Computed values

formula; symmetry; method; remark; result; measured
LiO2Tb; C2/m, No. 12; HSE06; 4f levels left out; calculated least direct gap 5.89 eV; -
BiClS; P-3m1, No. 164; r2SCAN+rVV10; -; volume 28.0 Å³ per atom; BiClS (Pnma): volume 25.79 Å³/atom (diffraction)
GaAs, doped with 10^19.1 cm⁻³ Be, grown at 700 °C with anion share 0.6; -; VASP (PBEsol with hybrid band edges); -; "log10 of the holes per cm³ 19.10; acceptor level 0.0202 eV; supersaturation -0.336 eV"; -
CoO3Sn; R-3, No. 148; r2SCAN+U; -; "density 6.56 g/cm³; energy above competing phases 26 meV/atom"; -